Calculated properties

[PBEsol] KTaO3 (Pm-3m), at 6 GPa: lowest zone-centre optic mode frequency (negative when imaginary) = 119.3 1/cm, αV/3 (300 K) = 3.652 10⁻⁶/K, overall Grueneisen parameter (T = 300 K) = 0.944, molar heat capacity at constant pressure and 300 K = 99.90 J/(mol K), third-law entropy at 298.15 K = 106.20 J/(mol K); vs experiment: KTaO3 (Pm-3m) at ambient pressure: heat capacity 100 J/(mol K) (powder, 303.15 K, differential scanning calorimetry); KTaO3 (cubic perovskite, Pm-3m) at ambient pressure: linear thermal expansion coefficient 6.7 10⁻⁶/K (single crystal), Grüneisen parameter 1.4 (298 K)